SSe<sub>3</sub>Sn<sub>5</sub>Te in R3m, rhombohedral, uniaxial strain ε = -0.75% along [0001] by r²SCAN => lowest zone-center optical phonon frequency (negative if imaginary) -67.54 1/cm
S<sub>2</sub>Sb<sub>2</sub>Te in R3m, rhombohedral, p-type conduction by HSE06 + spin-orbit coupling => maximum power factor divided by relaxation time at 300 K 25 ×10¹⁰ W/(m K² s), maximum power factor divided by relaxation time at 600 K 63 ×10¹⁰ W/(m K² s), maximum power factor divided by relaxation time at 900 K 96 ×10¹⁰ W/(m K² s)
HfS<sub>3</sub>SeTa in Pm, monoclinic, free-standing 2D crystal, number of layers: 3 by r²SCAN => density of states within about 0.2 eV of the Fermi energy 0.373 states/eV per atom
Co<sub>2</sub>HfZr<sub>3</sub> in Fmm2, orthorhombic by r²SCAN => average cobalt spin moment with its induced spin polarisation included 0.60 Bohr magnetons
B2N2Se in P2, (001) surface by r²SCAN => specific surface energy 0.02 J m-2
KNa<sub>2</sub>O<sub>15</sub>Si<sub>6</sub>Y in Imma, orthorhombic by r²SCAN => single-axis rms displacement u<sub>rms</sub> (K, 298 K) 0.168 Å, single-axis rms displacement u<sub>rms</sub> (Na, 298 K) 0.116 Å, single-axis rms displacement u<sub>rms</sub> (Y, 298 K) 0.071 Å, single-axis rms displacement u<sub>rms</sub> (Si, 298 K) 0.078 Å, single-axis rms displacement u<sub>rms</sub> (O, 298 K) 0.103 Å
CrNb<sub>11</sub> in Cmmm, orthorhombic by HSE12s => mean atomic volume 17.3 Å3/atom
BaRb<sub>2</sub>Se<sub>4</sub>Sn<sub>2</sub> in C2/m, monoclinic, Sb on the Se site (6-fold site), site fraction 1/12 by r²SCAN => calculated largest E<sub>g</sub> near the Fermi energy 0.682 eV, calculated E<sub>gap</sub> (HOMO-LUMO) 0.000 eV
Cl<sub>4</sub>I<sub>2</sub>LaY in R32, rhombohedral by an estimate of Ce³⁺'s light (r²SCAN+U ΔSCF and a learned potential's force constants) => predicted Stokes shift ΔS of the Ce³⁺ activator 0.10 eV, estimated FWHM of each of the two Ce³⁺ emission bands at 300 K 121 meV
(100)-oriented BaP<sub>2</sub>Pd<sub>2</sub> surface in P4/mmm, tetragonal, terminated by half a plane of PdP<sub>2</sub>, with BaPd beneath by r²SCAN => scalar surface stress ½ Tr f (positive if tensile) 0.4 N/m
MgPt<sub>2</sub>Zr<sub>2</sub> in P4/mbm, tetragonal by r²SCAN => absorption cross section per particle volume (C<sub>abs</sub>/V) for a small sphere immersed in water, 400 to 700 nm 15 μm²/μm³, absorption cross section per particle volume (C<sub>abs</sub>/V) for a small sphere immersed in water, 700 to 1350 nm 5.7 μm²/μm³
As<sub>4</sub>Ga<sub>2</sub>MgSn in I-42m, tetragonal, Ga vacancy, in the growth regime where the defect forms most readily by r²SCAN+rVV10 with HSE06 band edges (remark: further charges may be stable) => E<sub>f</sub>(q = +1, E<sub>F</sub> = E<sub>VBM</sub>) 1.34 eV, E<sub>f</sub>(q = 0, E<sub>F</sub> = E<sub>VBM</sub>) 2.17 eV, E<sub>f</sub>(q = -1, E<sub>F</sub> = E<sub>VBM</sub>) 2.98 eV, E<sub>f</sub>(q = -2, E<sub>F</sub> = E<sub>VBM</sub>) 3.80 eV, E<sub>f</sub>(q = -3, E<sub>F</sub> = E<sub>VBM</sub>) 4.72 eV
MnTaTi<sub>3</sub> in C2/m, monoclinic by r²SCAN (remark: metallic, and in good metals electrons carry most of the heat) => bulk/shear modulus ratio 2.77, longitudinal wave velocity 5.33 km/s, sound velocity v<sub>T</sub> (shear mode) 2.63 km/s, mean acoustic wave velocity 2.95 km/s, Θ<sub>D</sub> 351 K, amorphous limit of the lattice thermal conductivity 0.94 W m-1 K-1
Ba<sub>3</sub>Ga<sub>2</sub>Zn<sub>4</sub> in C2/m, monoclinic by r²SCAN => 44 component of the elastic stiffness tensor in Voigt notation 15.8 GPa, 55 component of the elastic stiffness tensor in Voigt notation 13.9 GPa, 66 component of the elastic stiffness tensor in Voigt notation 6.6 GPa, 15 component of the elastic stiffness tensor in Voigt notation 2.2 GPa, 25 component of the elastic stiffness tensor in Voigt notation -6.9 GPa, 35 component of the elastic stiffness tensor in Voigt notation 1.3 GPa
Ti3IrGa2 in C2/c by r²SCAN => color coordinate L* 79, a* coordinate in CIELAB color space 0.00, CIE 1976 b* coordinate 3, CIELAB chroma C* 3
Ni<sub>6</sub>PSc<sub>12</sub> in Im-3, cubic by r²SCAN => imaginary dielectric function ε<sub>2</sub> (interband only) at 3 eV 13, imaginary dielectric function ε<sub>2</sub> (interband only) at 5 eV 8.0
Pd2Cu5Au in I4/mmm by r²SCAN => imaginary dielectric function ε<sub>2</sub> (interband only) at 3 eV 9.2, imaginary dielectric function ε<sub>2</sub> (interband only) at 5 eV 4.8
Al<sub>2</sub>Co<sub>3</sub>Ga in P4/mmm, tetragonal by r²SCAN => electric field gradient (EFG) V<sub>zz</sub> at gallium nuclei 0.96 ×10²¹ V/m², EFG asymmetry parameter η at the Ga site 0.70, Ga NQCC (absolute value) 3.96 MHz, highest Ga NQR frequency 2.14 MHz, electric field gradient (EFG) V<sub>zz</sub> at aluminum nuclei 0.27 ×10²¹ V/m², EFG asymmetry parameter η at the Al site 0.73
(0001)-oriented As<sub>2</sub>NiZr<sub>2</sub> surface in P6<sub>3</sub>/mmc, hexagonal, terminated by half a plane of Zr, with As beneath and, on the other side, terminated by half a plane of Zr, with NiAs beneath by r²SCAN => average surface energy of the two slab faces 2.03 J m-2, average isotropic surface stress (positive = tensile) -1.8 N/m
B2 CoFe, under uniaxial strain of +1.6% in the [001] direction, other dimensions fixed by r²SCAN => magnetic moment per atom 2.42 μB per atom; vs experiment: unstrained CoFe (Pm-3m): saturation moment per atom 2.5 μB (0 K)
Ag<sub>3</sub>AuZn<sub>2</sub> in C2/m, monoclinic by r²SCAN => DOS at E<sub>F</sub> 0.28 per eV per atom
CoFe<sub>3</sub>Zr<sub>2</sub> in P6<sub>3</sub>/mmc, hexagonal by r²SCAN => imaginary dielectric function ε<sub>2</sub> (interband only) at 0.5 eV 71, imaginary dielectric function ε<sub>2</sub> (interband only) at 0.75 eV 42, imaginary dielectric function ε<sub>2</sub> (interband only) at 1 eV 32, imaginary dielectric function ε<sub>2</sub> (interband only) at 1.25 eV 36, imaginary dielectric function ε<sub>2</sub> (interband only) at 1.5 eV 38, imaginary dielectric function ε<sub>2</sub> (interband only) at 2 eV 27
PdPtSc in P6<sub>3</sub>/mmc, hexagonal by r²SCAN => imaginary dielectric function ε<sub>2</sub> (interband only) at 0.5 eV 18, imaginary dielectric function ε<sub>2</sub> (interband only) at 0.75 eV 31, imaginary dielectric function ε<sub>2</sub> (interband only) at 1 eV 31, imaginary dielectric function ε<sub>2</sub> (interband only) at 1.25 eV 26, imaginary dielectric function ε<sub>2</sub> (interband only) at 1.5 eV 25, imaginary dielectric function ε<sub>2</sub> (interband only) at 2 eV 14
Sc2Pd in Fd-3m by r²SCAN => imaginary dielectric function ε<sub>2</sub> (interband only) at 3 eV 10, imaginary dielectric function ε<sub>2</sub> (interband only) at 5 eV 6.5
F<sub>3</sub>FeLi in P2<sub>1</sub>/m, monoclinic by r²SCAN+U => antiferromagnetic-to-paramagnetic transition temperature 6.0 K, magnetic transition temperature from mean-field theory (MFT) 12 K, bandwidth of the spin-wave dispersion 2.8 meV
In<sub>2</sub>MoO<sub>6</sub> in P4<sub>2</sub>/mnm, tetragonal, Mo on the In site, in the growth regime where the defect forms most readily by r²SCAN with HSE06 band edges (remark: further charges may be stable; Its formation energy is below zero at every Fermi level, so either the crystal takes up this defect in bulk, or a competing phase that would limit it isn't listed) => E<sub>f</sub>(q = +3, E<sub>F</sub> = E<sub>VBM</sub>) -7.72 eV, E<sub>f</sub>(q = +2, E<sub>F</sub> = E<sub>VBM</sub>) -5.89 eV
GdRbS2 in R-3m by PET-OMat-S (machine-learned potential) => highest Γ-point phonon frequency of the simulation cell 255.1 1/cm
LiRhTe2 in P-3m1 by PET-MAD-S 1.6 (machine-learned potential) => lowest zone-center optical phonon frequency (negative if imaginary) 133.6 1/cm
Ba<sub>2</sub>S<sub>4</sub>Zr in I4/mmm, tetragonal, Nb on the Zr site by r²SCAN+rVV10 with HSE06 band edges (remark: further charges may be stable; The perfect crystal gains by a distortion that a defect or a carrier set off in another calculation, so it is probably unstable at 0 K, and these numbers are for the undistorted form) => no-phonon line energy for hole trapping by the defect in charge state 0 0.98 eV, relaxation energy for hole capture in charge state 0 0.31 eV, average phonon energy for hole capture in charge state 0 31 meV, lower bound on the Huang–Rhys factor S for hole capture in charge state 0 10.3, classical nonradiative hole-trapping barrier (defect charge 0 before capture) 0.35 eV, photoluminescence peak energy for radiative recombination of a valence-band hole with the defect in charge state 0 0.67 eV
Li<sub>5</sub>NbP<sub>3</sub> in Imm2, orthorhombic, double counting: fixed, bands: r2scan, kelvin: 300 by r²SCAN+DMFT at 300 K with a fixed double counting => percentage of magnetic-ion-derived states at the poorer edge of the DMFT gap E<sub>g</sub>, reported as 0 if E<sub>g</sub> is zero or set by a wide band 0.00 %
LaMg<sub>3</sub> in P6<sub>3</sub>/mmc, hexagonal by r²SCAN => mean net atomic charge of La from Bader analysis 0.73 e, mean net atomic charge of Mg from Bader analysis -0.24 e
BIr<sub>2</sub>SrZn<sub>2</sub> in P4/mmm, tetragonal by r²SCAN => DOS at E<sub>F</sub> 0.37 per eV per atom